Computed values

amorphous Sc2O3, interstitial Al, mean over sites by HSE06 (remark: this method missed its lab check; a learned potential made the glass; only 1 of 5 sites gave a value) → vertical level above valence band (charge +2 to +3) 1.52 eV, vertical level below conduction band (charge +2 to +3) 3.80 eV, vertical level above valence band (charge +2 to +1) 4.43 eV, vertical level below conduction band (charge +2 to +1) 0.89 eV
BaFe3(PO4)3 in Imma by r²SCAN+U → rms displacement at 298 K (Ba, a) 0.088 Å, rms displacement at 298 K (Ba, b) 0.109 Å, rms displacement at 298 K (Ba, c) 0.069 Å, rms displacement at 298 K (Fe, a) 0.072 Å, rms displacement at 298 K (Fe, b) 0.072 Å, rms displacement at 298 K (Fe, c) 0.082 Å
Zn$_3$In in Cmcm by r²SCAN → states at the Fermi level 0.25 per eV per atom
Y2RuMg in P4/mmm by MACE-MPA-0 (machine-learned potential) → volume 24 Å³ per atom
La$_2$Bi$_4$O$_9$ in C2, holes by HSE06 with spin–orbit coupling → Seebeck coefficient at 300 K (doping 1e+18 per cm³) 637 μV/K, Seebeck coefficient at 300 K (doping 1e+19 per cm³) 439 μV/K, Seebeck coefficient at 300 K (doping 1e+20 per cm³) 241 μV/K, Seebeck coefficient at 300 K (doping 1e+21 per cm³) 60 μV/K
(001)-oriented CaCoP$_2$O$_7$ surface in P$\bar{1}$, top layer O, then O and CaP, from the bulk band edges by HSE06 → surface electron affinity 3.5 eV
Ca$_2$Cu$_3$InGa$_4$ in P$\bar{4}$m2 by r²SCAN → field gradient Vzz (Ca) 1.40 ×10²¹ V/m², field gradient's asymmetry (Ca) 0.31, quadrupole coupling size (Ca) 1.38 MHz, highest NQR line (Ca) 0.293 MHz, field gradient Vzz (In) -3.88 ×10²¹ V/m², field gradient's asymmetry (In) 0.00
Zn3Ni5Fe16O32 in P1 by r²SCAN+U → volume 11 Å³ per atom
HfAuAl in P$\bar{6}$m2 by HSE06 → lowest optical phonon at the zone centre (negative if imaginary) 79.50 cm⁻¹
BaTiPdAs$_2$ in I$\bar{4}$m2 by r²SCAN → r2SCAN gap without the coupling 0.07 eV
PbBrCl in Pnma by r²SCAN+rVV10 → rms displacement at 298 K (Pb, a) 0.161 Å, rms displacement at 298 K (Pb, b) 0.156 Å, rms displacement at 298 K (Pb, c) 0.151 Å, rms displacement at 298 K (Br, a) 0.129 Å, rms displacement at 298 K (Br, b) 0.141 Å, rms displacement at 298 K (Br, c) 0.129 Å
InGaZnO$_4$ in P2/m, complex of a Sn atom occupying an In lattice site and a F atom occupying an O lattice site, ordered alloy by PBE0 → binding energy (positive if they attract) (F_O(+1) + Sn_In(+1) → F_O–Sn_In(+2)) -0.55 eV
yuanjiangite (AuSn), dilute Sb solute by r²SCAN (remark: it replaces Sn) → heat of solution at saturation 0.09 eV, change of volume 1.7 Å³ per solute atom
Tl(0001) on Ta2O5(111) (B-type pentoxide structure) by r²SCAN+rVV10 (remark: this method failed a lab check: a work of adhesion's change between two substrates) → work of separation 0.49 J/m², work of adhesion (at most twice the metal's surface energy) 0.49 J/m², contact angle 88 degrees
double perovskite Ba$_2$YBiO$_6$ in Fm$\bar{3}$m by r²SCAN → net magnetic moment 0.0 μB per atom
La$_2$Co$_3$Ni$_7$ in Pmma by r²SCAN → bulk modulus 135 GPa
Tl$_2$BeSnSe$_4$ in I$\bar{4}$ by r²SCAN+rVV10 → mean electron effective mass 0.97 electron masses
LaPd2Zn in R-3m by r²SCAN → electrons per atom (filled shells, Zn 3d) 10, band centre from the Fermi level (filled shells, Zn 3d) -7.28 eV
CuZr₂B₂ in Cmmm by r²SCAN → field gradient Vzz (Zr) 1.76 ×10²¹ V/m², field gradient's asymmetry (Zr) 0.97, quadrupole coupling size (Zr) 7.50 MHz, highest NQR line (Zr) 1.99 MHz, field gradient Vzz (Cu) -3.58 ×10²¹ V/m², field gradient's asymmetry (Cu) 0.34
Rb$_3$AsTeS$_3$ in Pnma by r²SCAN → density 3.23 g/cm³, energy above competing phases 58 meV/atom, cohesive energy 2.97 eV/atom
K$_2$AgI$_3$ in Pnma by r²SCAN+rVV10 → volume 38 Å³ per atom [observed: volume 38.52 Å³/atom (diffraction)]
Li$_2$GaGe in P$\bar{3}$m1 by PBEsol → net magnetic moment 0.0 μB per atom
ordered NaMgSb$_{0.5}$As$_{0.5}$ in P4mm, SL with (m, n) = (1, 1) by r²SCAN+rVV10 → volume 25 Å³ per atom
Ti$_3$SnC$_2$ MAX phase by r²SCAN → bulk modulus 170 GPa